YFeGe (I4/mmm, tetragonal) by DFT (r2SCAN) → real part of the dielectric constant at a wavelength of 633 nm 2.3, imaginary relative permittivity (2nk) at 633 nm 13
Na2CdSnSe4 (I-4) by DFT-PBEsol → reciprocal of the direction-averaged inverse hole effective mass 0.473 m₀, Hill shear modulus 6.09 GPa, isotropic Young's modulus in the Voigt–Reuss–Hill (VRH) scheme 16.79 GPa, c11 44.67 GPa, c12 24.10 GPa, c13 23.67 GPa
Ni5Cu4 (I4/mmm) by DFT (r2SCAN) → unscreened free-electron (Drude) plasma energy 5.81 eV, lowest of the three principal unscreened plasma energies 5.74 eV, localized surface plasmon resonance quality factor −ε_1/ε_2 at 633 nm 0.67, absorptance averaged over the solar spectrum in the opaque limit 30 %, light transmittance τ_v of a 10 nm layer 27 %, hyperbolic bandwidth 0.00 eV
YCu3V4O12 (C2/m, monoclinic) by r2SCAN+U → CIE L* 54, colour parameter a* -2, CIELAB b* -1, CIELAB chroma C* 2
RbIn4I5 (I4/m, tetragonal), +2.25% (001) biaxial strain, out-of-plane dimension fixed by PBE0+SOC → lowest optical-branch frequency at the BZ center (negative for an imaginary mode) 17.38 cm⁻¹
BaSbO3 (C2/m, monoclinic) by DFT (r2SCAN) → ΔE_f -2.2 eV/atom
Ca2AlSi (Amm2, orthorhombic) by PET-MAD-S 1.6 (machine-learned potential) → Hill shear modulus 35.41 GPa, isotropic Young's modulus in the Voigt–Reuss–Hill (VRH) scheme 84.34 GPa, ν_H 0.191, longitudinal acoustic velocity (polycrystalline average) 6.548 km/s, v_t (polycrystal) 4.047 km/s, Debye characteristic temperature from elastic data 448.8 K
SrO-terminated SrTiO3(001) (cubic perovskite type) covered by TiAl(101) by r2SCAN+rVV10 (remark: the interface didn't stay intact) → film–substrate separation 2.31 Å
RbKCd2Cl6 (Cmcm, orthorhombic) by r2SCAN+rVV10 → Rb 4p orbital occupancy per atom 6.0, occupied Rb 4p band center relative to the valence band maximum -8.44 eV, K 3p orbital occupancy per atom 6.0, occupied K 3p band center relative to the valence band maximum -11.42 eV, Cd 4d orbital occupancy per atom 10, occupied Cd 4d band center relative to the valence band maximum -6.55 eV
VO(SO4) (P21/c, monoclinic), temperature: 300 by DFT (r2SCAN) → r2SCAN BTE 4ph share of heat-carrying phonon scattering at T = 300 K 12.7 %, phonon mean free path at which the normalized cumulative κ_L reaches 0.5 (BTE with r2SCAN, T = 300 K) 39.8 nm
SnO (Pmn21, orthorhombic), -1.5% (100) biaxial strain, out-of-plane dimension fixed by r2SCAN+D3(BJ) → reciprocal of the direction-averaged inverse hole effective mass 0.744 m₀
YMg2Pd3 (P4/mmm, tetragonal) by DFT (r2SCAN) → CIE L* 80, colour parameter a* 2, CIELAB b* 7, CIELAB chroma C* 7
Mn2Pd8Te (C2/m, monoclinic) by DFT (r2SCAN) → elastic stiffness C11 228 GPa, elastic stiffness C12 117 GPa, elastic stiffness C13 105 GPa, elastic stiffness C22 190 GPa, elastic stiffness C23 135 GPa, elastic stiffness C33 215 GPa
YVO4 (I41/amd) by DFT (r2SCAN) → lowest optical-branch frequency at the BZ center (negative for an imaginary mode) 92.91 cm⁻¹, κ_l,avg (300 K) 9.340 W/mK, in-plane (⊥ c) lattice thermal conductivity at 300 K 8.220 W/mK, c-axis phonon thermal conductivity κ_ph at T = 300 K 11.58 W/mK, mean κ_lat of the monoisotopic crystal at T = 300 K 9.351 W/mK; vs measured: thermal conductivity = 12.1 W/(m K) (along c, 295 K, quasi-one-dimensional flash method), thermal conductivity = 8.9 W/(m K) (in the basal plane, 295 K, quasi-one-dimensional flash method), thermal conductivity = 9.5 W/(m K) (single crystal, along c, undoped, approximate literature average)
Te44.1As23Si16Sb12Se4.9 glass by a learned potential → specific mass 4.867 g/cm3, atomic density (N) 30.379 atoms/nm³, average coordination 2.783
MnCoFe2 (P4/mmm, tetragonal), -0.75% strain applied along the [001] axis by DFT-PBEsol → average volume per atom 11 Å³/atom
antigorite m = 17 (Mg48Si34O85(OH)62) by HSE06+D3 → K_0 72 GPa
delafossite CuAlO2 (R-3m), (01-18) surface, ending in O over CuAl by DFT (r2SCAN) → change in distance of the outermost O atoms from the slab midplane on relaxation -0.03 Å
wurtzite-derived BeSiN2, (010) face, 8.6 Å thick layer by HLE17 → surface ionisation energy 7.6 eV
Ni3O4 (Cmmm) by r2SCAN+U → modulus of elasticity in shear 88.7 GPa, modulus of elasticity in tension 226 GPa
YbMn2Sb2 (P-3m1, trigonal) by r2SCAN+rVV10 → elastic stiffness C11 93.5 GPa, elastic stiffness C12 33.7 GPa, elastic stiffness C13 30.7 GPa, elastic stiffness C33 83.7 GPa, elastic stiffness C44 32.6 GPa, elastic stiffness C14 10.3 GPa
C6H6CdN4O4 (P-1), electrons by HSE06 with spin–orbit coupling (remark: The electrons are so heavy that they may hop rather than move in bands, which the calculation assumes) → Seebeck coefficient S at T = 900 K and doping concentration 1e+18 cm⁻³ -762 uV/K, Seebeck coefficient S at T = 900 K and doping concentration 1e+19 cm⁻³ -563 uV/K, Seebeck coefficient S at T = 900 K and doping concentration 1e+20 cm⁻³ -364 uV/K, Seebeck coefficient S at T = 900 K and doping concentration 1e+21 cm⁻³ -165 uV/K
Fe5GeSi4 (P212121) by PBEsol+DMFT at 600 K with a fixed double counting → magnetic-ion PDOS normalized to the total DOS at the poorer DMFT gap edge (0 when the gap is absent or determined by a wide band) 0.00 %
K2Zn3(SeO3)4 (C2/c, monoclinic) by DFT (r2SCAN) → average QTAIM charge of K 0.89 e, average QTAIM charge of Zn 1.37 e, average QTAIM charge of Se 2.04 e, average QTAIM charge of O -1.17 e